C11: theory against experiment

face-centered cubic Pd. Calculations give 271.9 GPa with LDA, 245.7 GPa with PBEsol and 215.1 GPa with r2SCAN. In the lab it is 227.1 GPa (fcc, 298 K), 234.1 GPa (0 K, adiabatic), 222.13 GPa (single crystal, 293 K, ultrasonic) and 226.2 GPa (280 K).

rock-salt HfN. Calculations give 650.5 GPa with PBEsol, 587.7 GPa with PBE and 626 GPa with PBE0. Measurements give 679 GPa (295 K, neutron scattering).

CeB6 (Pm-3m). Calculations give 504.1 GPa with r2SCAN, 480 GPa with PBE and 503 GPa with PBEsol. Experiment gives 508 GPa (CsCl-type), 473 GPa (experiment of Lüthi et al. 1984) and 472 GPa (experiment of Nakamura et al. 1994).

rock-salt BaO (Fm-3m). Calculations give 126 GPa with HSE06, 156 GPa with LDA and 116.4 GPa with PBE. Measurements give 122 GPa (cubic, single crystal, 298 K), 125.7 GPa (single crystal, 293 K, ultrasonic), 126.1 GPa (experimental value quoted from Madelung's handbook) and 126 GPa.

YMnO3 (P63cm). Calculations give 228 GPa with r2SCAN+U and 228 GPa with r2SCAN+U and HSE06. Measurements give 185 GPa (hexagonal, single crystal, 4 K, pulsed-echo ultrasound).

A15 Mo3Si (Pm-3n). Calculations give 526.1 GPa with HSE06, 534 GPa with PBE0 and 503.8 GPa with PBEsol. In the lab it is 505 GPa (single crystal, nanoindentation).

TiNi austenite. Calculations give 191.3 GPa with PBEsol, 180 GPa with PBE and 204 GPa with r2SCAN. In the lab it is 180 GPa (B2).

scheelite-type CaMoO4. Calculations give 141 GPa with HSE06, 129 GPa with PBE and 166 GPa with LDA. In the lab it is 144.7 GPa (tetragonal, single crystal, 298 K).

rock-salt LiCl (Fm-3m). Calculations give 56.4 GPa with PBE0, 63.92 GPa with PBEsol and 52.05 GPa with PBE. Experiment gives 49.4 GPa (single crystal, 300 K), 49.27 GPa (B1, single crystal, 298 K, adiabatic) and 49.3 GPa (cubic, 298 K).

moissanite-6H (SiC). Calculations give 523.2 GPa with r2SCAN, 494.2 GPa with PBEsol and 526.3 GPa with HSE06. Measurements give 501 GPa (6H).

C40 TaSi2 (P6422). Calculations give 382.3 GPa with PBEsol, 390.2 GPa with HSE06 and 357.1 GPa with PBE. Experiment gives 375.3 GPa (resonant ultrasound spectroscopy).

spinel ZnFe2O4 (Fd-3m). Calculations give 259 GPa with HSE06, 249 GPa with r2SCAN and 261 GPa with PBE0. Experiment gives 233.8 GPa (single crystal, 0 K, ultrasound velocity) and 250.5 GPa (ultrasonic phase comparison).

rock-salt AgCl (Fm-3m). Calculations give 70.2 GPa with r2SCAN, 52.67 GPa with PBE and 55.9 GPa with PBE0. Experiment gives 60.1 GPa (NaCl type, single crystal, 298 K), 75.8 GPa (at a low temperature, from ultrasonic speeds of sound, on a single crystal) and 59.85 GPa (NaCl type, single crystal, 300 K).

hcp Tb (P63/mmc). Calculations give 66.8 GPa with PBE, 73.9 GPa with PBEsol and 79.9 GPa with r2SCAN. In the lab it is 69.24 GPa (α, close-packed hexagonal, single crystal, 300 K) and 67.88 GPa (α, hcp, single crystal, 300 K, adiabatic).

zircon DyVO4. Calculations give 254 GPa with PBE0, 252 GPa with HSE06 and 265 GPa with r2SCAN. Measurements give 242 GPa.

rutile ZnF2. Calculations give 126 GPa with HSE06, 126.5 GPa with PBEsol and 138 GPa with LDA. In the lab it is 125.5 GPa.